DFT results

## ZrSiS (space group P4/nmm, #129)
PET-OMAD-S (machine-learned potential) results
shear modulus (Hill average): 84.36 GPa
Young's modulus (Hill average): 208.2 GPa
elastic constant C11: 240.2 GPa
elastic constant C12: 93.51 GPa
elastic constant C13: 73.87 GPa
elastic constant C33: 216.2 GPa

## AlBAs<sub>2</sub> (space group P-4m2, #115)
DFT-PBE results
shear modulus (Hill average): 61.45 GPa
Young's modulus (Hill average): 149.8 GPa
highest zone-centre vibration of the computed cell: 592.7 cm⁻¹
Poisson's ratio (Hill average): 0.219
longitudinal speed of sound in a polycrystal: 6.378 km/s
transverse speed of sound in a polycrystal: 3.826 km/s

## antifluorite Na<sub>2</sub>Se (space group Fm-3m, #225)
PET-OMAD-S (machine-learned potential) results
shear modulus (Hill average): 13.86 GPa
Young's modulus (Hill average): 34.69 GPa
elastic constant C11: 42.26 GPa
elastic constant C12: 13.82 GPa
elastic constant C44: 13.62 GPa
highest zone-centre vibration of the computed cell: 217.9 cm⁻¹

## K (space group Fm-3m)
PET-MAD-S 1.6 (machine-learned potential) results
shear modulus (Hill average): 1.85 GPa
Young's modulus (Hill average): 4.66 GPa
elastic constant C11: 4.46 GPa
elastic constant C12: 2.53 GPa
elastic constant C44: 2.86 GPa
Poisson's ratio (Hill average): 0.256
measured: K (bcc, Im-3m): Young's modulus = 3.6 GPa, Poisson's ratio = 0.35 (298 K, annealed); K (phase not stated): shear modulus = 1.3 GPa (90 K, low reliability)

## YPdBi (space group F-43m, #216), lattice fixed to that of YNiBi
MACE-MPA-0 (machine-learned potential) results
shear modulus (Hill average): 46.31 GPa
Young's modulus (Hill average): 125.5 GPa
elastic constant C11: 206.6 GPa
elastic constant C12: 113.1 GPa
elastic constant C44: 46.03 GPa
Poisson's ratio (Hill average): 0.355

## Li12Cl9I2Br (space group C2/m)
MACE-MPA-0 (machine-learned potential) results
shear modulus (Hill average): 14.76 GPa
Young's modulus (Hill average): 37.69 GPa
highest zone-centre vibration of the computed cell: 398.7 cm⁻¹
energy of mixing from Li4Cl3Br and Li4Cl3I in the R-3m structure: 0.227 meV/atom

## BeZnSe<sub>2</sub> (space group R3m, #160), (0001)-plane biaxial strain: +1.5%
DFT-PBEsol results
shear modulus (Hill average): 36.39 GPa
Young's modulus (Hill average): 92.05 GPa
elastic constant C11: 114.7 GPa
elastic constant C12: 39.02 GPa
elastic constant C13: 36.02 GPa

## SnZnSeTe (space group Pm, #6)
PET-OMat-S (machine-learned potential) results
shear modulus (Hill average): 11.09 GPa
Young's modulus (Hill average): 27.36 GPa
Poisson's ratio (Hill average): 0.234
longitudinal speed of sound in a polycrystal: 2.474 km/s
transverse speed of sound in a polycrystal: 1.458 km/s
elastic Debye temperature: 153.0 K

## Sr<sub>2</sub>NH (space group R-3m, #166)
DFT-PBEsol results
shear modulus (Hill average): 31.59 GPa
Young's modulus (Hill average): 76.59 GPa
elastic constant C11: 108.2 GPa
elastic constant C12: 26.58 GPa
elastic constant C13: 20.07 GPa

## Sc<sub>3</sub>AlN<sub>4</sub> (space group Cmmm, #65)
MACE-MPA-0+D3(BJ) (machine-learned potential) results
shear modulus (Hill average): 162.4 GPa
Young's modulus (Hill average): 396.8 GPa
Poisson's ratio (Hill average): 0.221
longitudinal speed of sound in a polycrystal: 10.27 km/s
transverse speed of sound in a polycrystal: 6.145 km/s
elastic Debye temperature: 924.1 K

## CdHgSe2 (space group P3m1)
DFT-PBEsol results
shear modulus (Hill average): 14.11 GPa
Young's modulus (Hill average): 38.78 GPa
elastic constant C11: 71.71 GPa
elastic constant C12: 45.18 GPa
elastic constant C13: 37.10 GPa
elastic constant C33: 81.43 GPa

## ZrCu<sub>2</sub>Zn (space group Fm-3m, #225)
PET-OMAD-S (machine-learned potential) results
shear modulus (Hill average): 33.92 GPa
Young's modulus (Hill average): 93.46 GPa
elastic constant C11: 154.1 GPa
elastic constant C12: 114.0 GPa
elastic constant C44: 48.18 GPa
Poisson's ratio (Hill average): 0.378

## TiNbH<sub>4</sub> (space group P4/mmm, #123)
PET-OMAD-S (machine-learned potential) results
shear modulus (Hill average): 22.61 GPa
Young's modulus (Hill average): 64.73 GPa
highest zone-centre vibration of the computed cell: 1362 cm⁻¹
energy of mixing from TiH2 and NbH2 in the Fm-3m structure: -12.62 meV/atom
Poisson's ratio (Hill average): 0.432
longitudinal speed of sound in a polycrystal: 5.843 km/s

## PbFBr (space group P4/nmm)
PET-OMAD-S (machine-learned potential) results
shear modulus (Hill average): 16.57 GPa
Young's modulus (Hill average): 44.03 GPa
elastic constant C11: 73.40 GPa
elastic constant C12: 40.09 GPa
elastic constant C13: 35.61 GPa
elastic constant C33: 41.25 GPa

## Al<sub>3</sub>N<sub>2</sub>P (space group Imm2, #44)
PET-OMAD-S (machine-learned potential) results
shear modulus (Hill average): 83.24 GPa
Young's modulus (Hill average): 209.0 GPa
Poisson's ratio (Hill average): 0.255
Vickers hardness (empirical estimate): 12.57 GPa
longitudinal speed of sound in a polycrystal: 9.250 km/s
transverse speed of sound in a polycrystal: 5.302 km/s

## rock-salt KBr (space group Fm-3m)
DFT-PBEsol results
shear modulus (Hill average): 8.16 GPa
Young's modulus (Hill average): 20.82 GPa
elastic constant C11: 36.81 GPa
elastic constant C12: 4.81 GPa
elastic constant C44: 5.01 GPa
measured: shear modulus = 7.9 GPa, Young's modulus = 27 GPa, C11 = 34.19 GPa (B1, single crystal, 298 K, adiabatic), C12 = 5.8 GPa (adiabatic), C44 = 5.08 GPa (rock salt, single crystal)

## TaNbGe<sub>2</sub> (space group R-3m, #166)
MACE-MPA-0 (machine-learned potential) results
shear modulus (Hill average): 55.87 GPa
Young's modulus (Hill average): 148.5 GPa
elastic constant C11: 222.2 GPa
elastic constant C12: 87.76 GPa
elastic constant C13: 127.5 GPa
elastic constant C33: 174.8 GPa

## HgZn2S3 (space group P3m1)
PET-OMAD-S (machine-learned potential) results
shear modulus (Hill average): 25.94 GPa
Young's modulus (Hill average): 69.06 GPa
elastic constant C11: 104.3 GPa
elastic constant C12: 47.10 GPa
elastic constant C13: 46.07 GPa
elastic constant C33: 129.8 GPa

## rhombohedral GeTe, at 2 GPa
DFT-PBEsol results
shear modulus (Hill average): 40.49 GPa
Young's modulus (Hill average): 97.73 GPa
elastic constant C11: 122.6 GPa
elastic constant C12: 22.70 GPa
elastic constant C13: 35.67 GPa
measured: GeTe (R3m) at ambient pressure: shear modulus = 23.4 GPa (ultrasonic pulse-echo time of flight); GeTe (rhombohedral, R3m) at ambient pressure: Young's modulus = 58.5 GPa (ceramic, 300 K, derived from ultrasonic sound velocities)

## KNbS<sub>2</sub> (space group P6<sub>3</sub>/mmc, #194)
DFT-PBEsol results
shear modulus (Hill average): 50.13 GPa
Young's modulus (Hill average): 124.0 GPa
elastic constant C11: 147.9 GPa
elastic constant C12: 51.12 GPa
elastic constant C13: 35.63 GPa

## KF (space group Fm-3m, #225)
DFT-PBEsol results
shear modulus (Hill average): 18.23 GPa
Young's modulus (Hill average): 46.37 GPa
elastic constant C11: 71.61 GPa
elastic constant C12: 14.94 GPa
elastic constant C44: 13.47 GPa
Poisson's ratio (Hill average): 0.272
measured: shear modulus = 16.4 GPa (single crystal, Voigt-Reuss-Hill average of single-crystal constants), Young's modulus = 41 GPa, C11 = 64.9 GPa (single crystal, 300 K), C12 = 14.6 GPa (single crystal, 300 K), C44 = 12.8 GPa (rock salt, single crystal), Poisson's ratio = 0.275 (NaCl structure, polycrystal, 298 K, Voigt-Reuss-Hill average of single-crystal constants, from single-crystal elastic constants)

## LaIn<sub>3</sub> (space group Pm-3m, #221)
PET-OMat-S (machine-learned potential) results
shear modulus (Hill average): 25.09 GPa
Young's modulus (Hill average): 64.05 GPa
elastic constant C11: 79.16 GPa
elastic constant C12: 31.98 GPa
elastic constant C44: 26.15 GPa
Poisson's ratio (Hill average): 0.276

## cubic Na<sub>2</sub>S
DFT-PBEsol results
shear modulus (Hill average): 18.31 GPa
Young's modulus (Hill average): 45.58 GPa
elastic constant C11: 55.75 GPa
elastic constant C12: 16.77 GPa
elastic constant C44: 17.56 GPa
measured: C11 = 81.4 GPa (antifluorite), C12 = 33.4 GPa (antifluorite), C44 = 21.3 GPa (antifluorite)

## YAlN2 (space group P3m1), +1.5% biaxial strain in the (0001) plane
DFT-PBEsol results
shear modulus (Hill average): 43.21 GPa
Young's modulus (Hill average): 116.8 GPa
elastic constant C11: 189.3 GPa
elastic constant C12: 92.97 GPa
elastic constant C13: 110.8 GPa

## MoSiC2 (space group P-4m2)
MACE-MPA-0 (machine-learned potential) results
shear modulus (Hill average): 68.84 GPa
Young's modulus (Hill average): 179.7 GPa
elastic constant C11: 282.9 GPa
elastic constant C12: 45.40 GPa
elastic constant C13: 111.6 GPa
elastic constant C33: 290.9 GPa

## zinc-blende LiI (space group F-43m, #216)
DFT-PBEsol results
shear modulus (Hill average): 4.62 GPa
Young's modulus (Hill average): 12.66 GPa
energy relative to the rocksalt structure: 11.41 meV/atom
Poisson's ratio (Hill average): 0.369
longitudinal speed of sound in a polycrystal: 2.521 km/s
measured: LiI (Fm-3m): Poisson's ratio = 0.264 (single crystal, 300 K); LiI (NaCl structure, Fm-3m): Young's modulus = 27.45 GPa (polycrystal, 298 K, Voigt-Reuss-Hill average of single-crystal constants, from single-crystal elastic constants), longitudinal speed of sound = 2.844 km/s (polycrystal, derived from elastic constants and density, VRH average); LiI (rock salt, Fm-3m): shear modulus = 10.89 GPa (single crystal, 295 K, Hill average of single-crystal constants, ultrasonic pulse)

## TiNbCuAl<sub>5</sub> (space group P4/mmm, #123)
PET-MAD-S 1.6 (machine-learned potential) results
shear modulus (Hill average): 86.34 GPa
Young's modulus (Hill average): 207.2 GPa
elastic constant C11: 201.7 GPa
elastic constant C12: 97.41 GPa
elastic constant C13: 57.08 GPa
elastic constant C33: 210.6 GPa

## TiNbRu2 (space group P4/mmm)
MACE-MPA-0 (machine-learned potential) results
shear modulus (Hill average): 72.50 GPa
Young's modulus (Hill average): 196.1 GPa
elastic constant C11: 363.6 GPa
elastic constant C12: 119.2 GPa
elastic constant C13: 175.3 GPa
elastic constant C33: 326.3 GPa

## cubic diamond (C), at 6 GPa
DFT-PBEsol results
shear modulus (Hill average): 538.1 GPa
Young's modulus (Hill average): 1170 GPa
elastic constant C11: 1099 GPa
elastic constant C12: 159.2 GPa
elastic constant C44: 589.1 GPa
measured: C (diamond, Fd-3m) at ambient pressure: shear modulus = 530 GPa, Young's modulus = 1000 GPa, C11 = 1076 GPa (300 K), C12 = 125 GPa (single crystal, 298 K, adiabatic), C44 = 574 GPa (single crystal, 300 K, inelastic X-ray scattering)

## B<sub>3</sub>PAsSb (space group P3m1, #156)
MACE-MPA-0 (machine-learned potential) results
shear modulus (Hill average): 63.63 GPa
Young's modulus (Hill average): 166.5 GPa
elastic constant C11: 230.3 GPa
elastic constant C12: 97.55 GPa
elastic constant C13: 92.75 GPa
elastic constant C33: 281.7 GPa

## Hf<sub>4</sub>CN<sub>3</sub> (space group Pm-3m, #221)
DFT-PBEsol results
shear modulus (Hill average): 186.3 GPa
Young's modulus (Hill average): 458.3 GPa
highest zone-centre vibration of the computed cell: 585.7 cm⁻¹
Poisson's ratio (Hill average): 0.230
longitudinal speed of sound in a polycrystal: 6.213 km/s
transverse speed of sound in a polycrystal: 3.680 km/s

## SrMg2Sb2 (space group C2/m)
PET-OMAD-S (machine-learned potential) results
shear modulus (Hill average): 25.43 GPa
Young's modulus (Hill average): 62.49 GPa
highest zone-centre vibration of the computed cell: 268.5 cm⁻¹
Poisson's ratio (Hill average): 0.229
longitudinal speed of sound in a polycrystal: 4.113 km/s
transverse speed of sound in a polycrystal: 2.440 km/s